Calculations on ThCr2Si2-type SrCo₂P₂ in I4/mmm, tetragonal with r2SCAN+rVV10 yield a calculated band gap of 0.00 eV. With DFT (r2SCAN), we obtain for LiZr₂Tc in P4/mmm, tetragonal a calculated band gap of 0.00 eV. With hybrid DFT (HSE06), we obtain for CsLiWO₄ in I4̄, tetragonal a calculated band gap of 6.27 eV. With r2SCAN+rVV10, we obtain for Zn2PdBr6 in C2 a calculated band gap of 1.53 eV. With DD-RSH-CAM, we obtain for Li₃ClF₆ in Cm, monoclinic a calculated band gap of 9.70 eV. Experimentally, ScN (Fm-3m) at ambient pressure has a band gap of 0.9 eV. Calculations on rock-salt ScN in Fm-3m (at 4 GPa) with DFT (PBEsol) yield a calculated band gap of 0.00 eV. Experimentally, BaCu2S2 (phase not stated) has a band gap of 2.3 eV. Calculations on BaCu₂S₂ in I4/mmm, tetragonal with hybrid DFT (HSE06) yield a calculated band gap of 1.42 eV. Calculations on RbPtSb in P2₁/c, monoclinic with hybrid DFT (HSE06) yield a calculated band gap of 0.00 eV. Calculations on Mg₇Ni₃O₉ in P2/m, monoclinic with DFT (r2SCAN) yield a calculated band gap of 0.00 eV. Calculations on GaAl₂PSb₂ in Cm, monoclinic with DFT-LDA yield a calculated band gap of 0.65 eV. With r2SCAN+U, we obtain for Mn₄Fe₃Nb₃O₂₀ in Cmmm, orthorhombic a calculated band gap of 0.76 eV. In experiments on SiO2 (P42/mnm), the optical gap is 8.75 eV (single crystal, 290 K, optical absorption threshold). Calculations on stishovite (SiO₂) in P4₂/mnm, tetragonal with GW (G0W0 from PBE) yield a calculated band gap of 8.20 eV.